The measured electron affinity of Ru is 1.05 eV. The electron affinity of the Rh atom is 1.14 eV.